Simulation summary

1. Li₆Cu₄P₅ (space group No. 82), wavelength: 633, thickness: 10: PBEsol, for the best-conducting or the mean polarisation ħω_p of the lowest plasmon (most conductive polarisation or polarisation average) 2.46 eV
2. rock salt niobium(IV) carbide, under 5 GPa pressure: DFT-PBEsol K0 343 GPa; vs observed: NbC (Fm-3m) at ambient pressure: bulk modulus 296 GPa
3. Y₂ZnMn₂N₄ (space group No. 156): r²SCAN+rVV10 largest local moment 3.51 Bohr magnetons, magnetization 0.00 T, E(lowest non-FM order) − E(FM) -524 meV per magnetic atom
4. LiBi2SbO6 (space group P21/c): hybrid DFT (HSE06) computed band gap 4.25 eV
5. molybdenum(IV) telluride (MoTe₂), freestanding sheet: HSE06@PBE EA 3.31 eV
6. lanthanum trifluoride (LaF₃) (space group No. 139): DFT (r2SCAN) V/N 12.3 Å³/atom; vs observed: LaF3 (P-3c1): volume 13.74 Å³/atom (diffraction)
7. hexagonal-diamond Ge (space group P63/mmc), started as lonsdaleite: PET-OMAD-S (machine-learned potential) GH 41.87 GPa, isotropic Young's modulus in the Voigt–Reuss–Hill (VRH) scheme 102.0 GPa, second-order elastic constant C11 119.8 GPa, second-order elastic constant C12 33.96 GPa, second-order elastic constant C13 26.68 GPa, second-order elastic constant C33 129.0 GPa; vs observed: Ge (Fd-3m): shear modulus 55.3 GPa, Young's modulus 141 GPa (single crystal)
8. Hf2Au3Ga3 (space group Amm2): DFT-PBEsol ΔEf -0.42 eV atom⁻¹
9. Fe₅Si₃ (space group No. 193): DFT (r2SCAN) V/N 11.4 Å³/atom; vs observed: volume 11.58 Å³/atom (diffraction)
10. Ba₂BeF₆ (space group No. 139): r²SCAN0 computed minimum direct band gap 10.78 eV, D_calc 5.40 g/cm3
11. CrMnAlC (space group No. 186): DFT-PBEsol D_calc 5.62 g/cm3, electronic DOS g(EF) 0.60 per eV per atom
12. YCu₂ (space group No. 74): DFT (r2SCAN) D_calc 6.78 g/cm3, formation energy with respect to competing phases -16 meV/atom, cohesive energy Ec 4.21 eV atom⁻¹, electronic DOS g(EF) 0.61 per eV per atom